First-principles data

Y8RuZn2 (space group C2/m) was studied in r2SCAN meta-GGA, where its abs(CQ) for Zn equals 11.9 MHz and its highest pure quadrupole resonance frequency of zinc equals 3.41 MHz.
Within r2SCAN meta-GGA, LiLaZnAs2 (space group P3m1) is found to have a formation energy of -1.09 eV per atom.
Within DD-RSH-CAM, N incorporated on the O sublattice in Ba2MgB6O12 (space group R-3) (Wyckoff position 18f (0.05, 0.22, 0.41)) is found to have a (1+/0) charge transition level above the VBM of 1.77 eV, a (1+/0) charge transition level below the CBM of 7.71 eV, a (0/1−) charge transition level above the VBM of 4.24 eV and a (0/1−) charge transition level below the CBM of 5.24 eV.
LiAcCrH6 (space group P-6m2) was studied in r2SCAN+SOC, where its m_orb(Cr) for M ∥ a equals -0.021 μB.
YZrCu2In2 (space group P-6m2) was studied in r2SCAN+SOC, where its density of electronic states g(E) within roughly 0.2 eV on either side of the Fermi level equals 0.771 states/eV per atom.
Within r2SCAN with HSE06's shift, amorphous Al22.6Hf9.8Si6.6O49.4N11.6 (remark: a learned potential made the glass) is found to have a calculated E_Tauc of 4.681 eV and a refractive index (633 nm) of 1.865.
Within PBE0, marcasite iron ditelluride (geometry: r2SCAN) is found to have a calculated bandgap energy of 1.73 eV. Measurements on it find a band gap of 0.35 eV (electrical transport).
Zn3Ga2Se6 (space group R3) (evaluated at temperature T = 600 K) was studied in r2SCAN meta-GGA, where its phonon frequency below which 50% of the heat is carried for a grain size of 100 nm equals 40 1/cm and its phonon frequency below which 90% of the heat is carried for a grain size of 100 nm equals 75 1/cm.
Within QSGW with the vertex, K4Zr5O12 (space group P-3m1) is found to have a quasiparticle band gap from QSGW including vertex corrections of 6.29 eV and a minimum vertical gap Eg,dir at the vertex-corrected QSGW level of 6.29 eV.
Within r2SCAN+D3(BJ), an isolated sheet of ordered WS1.5Te0.5 (space group C2/m) (1-layer slab) is found to have a cleaving energy of 0.46 J/m2.
Within r2SCAN meta-GGA, Hf4FeBi2 (space group I4/mcm) is found to have a total DOS at the Fermi energy calculated with SOC of 0.56 per eV per atom.
Within r2SCAN+rVV10, KEuHgBi (space group F-43m) is found to have an effective density of states for holes at T = 300 K of 2.4e+20 cm⁻³, a splitting between the top valence band and the next same-spin band of 0.13 eV and a separation of the valence-band edges of the two spin channels of 0.50 eV.
Within r2SCAN meta-GGA, NaLi2LaBi2 (space group P-3m1) is found to have a Tr(κL)/3 at 300 K of 3.413 W/m·K, a κL (⊥ c, 300 K) of 3.895 W/m·K, a lattice thermal conductivity in the c direction at 300 K of 2.450 W/m·K and an average κL at 300 K (isotopically pure) of 3.438 W/m·K.
A complex of Lu incorporated on the Hf sublattice and Mg incorporated on the Hf sublattice in m-hafnium dioxide was studied in r2SCAN meta-GGA (remark: the host may rearrange around Lu_Hf–Mg_Hf(-1)), where its binding energy of the complex (positive if bound) for (Lu_Hf–Mg_Hf)¹⁻ from Lu_Hf¹⁻ + Mg_Hf⁰ equals 0.32 eV.
Within r2SCAN with HSE06's shift, amorphous Hf27.9Y6.5O65.6 (remark: a learned potential made the glass) is found to have a calculated E_Tauc of 5.480 eV and a refractive index (633 nm) of 2.068.
Cd on Ga's site next to a vacancy of Ga in zinc-blende GaP (space group F-43m) was studied in HSE06 hybrid DFT (remark: Cd_Ga–v_Ga can rearrange into a lower defect), where its metastable (1−/2−) charge transition level above the VBM equals 0.76 eV and its metastable (1−/2−) charge transition level below the CBM equals 1.48 eV.
Within r2SCAN+U, Sr3CoTa2O9 (space group P-3m1) is found to have a splitting between the top valence band and the next same-spin band of 0.05 eV.
Within PET-OMat-S (machine-learned potential), zinc-blende cadmium(II) sulfide (uniaxial [111] strain of +2.4%, laterally clamped) is found to have an elastic strain energy of 4.115 meV per atom and a tension-positive uniaxial stress of 2.055 GPa.
C12H9ClMnN8 (space group P-1) was studied in r2SCAN+rVV10, where its elastic stiffness constant C24 equals 2.8 GPa, its elastic stiffness constant C25 equals 0.0 GPa, its elastic stiffness constant C26 equals 5.5 GPa, its elastic stiffness constant C34 equals 1.8 GPa, its elastic stiffness constant C35 equals -3.1 GPa and its elastic stiffness constant C36 equals 0.6 GPa.
Ba3In4O9 (space group R32) was studied in the Bethe-Salpeter equation (on r2SCAN's bands), where its Bethe-Salpeter binding energy Eb of the first singlet exciton equals 0.203 eV and its splitting between the lowest singlet and the first non-dark singlet equals 203 meV.
Within r2SCAN meta-GGA, Zr6Zn5Ga (space group Immm) is found to have a ρλ product along the least favorable axis of 20.8 ×10⁻¹⁶ Ω m².
Within r2SCAN with HSE06 band edges, interstitial Ca in PbSb2O6-type calcium metaantimonate (space group P-31m) (remark: further charges may be stable) is found to have a number of unpaired electrons per defect of charge +2 of 0.00 and a number of unpaired electrons per defect of charge +1 of 1.
Within SOGGA, a CuAl2Se4(101) slab (space group I-42m) (4.8 Å thick) is found to have a workfunction of 5.79 eV.
HfTi2TaNbC4N (space group Cm) was studied in r2SCAN meta-GGA, where its formation energy with respect to competing phases equals 44 meV per atom and its total DOS at the Fermi energy equals 0.28 per eV per atom.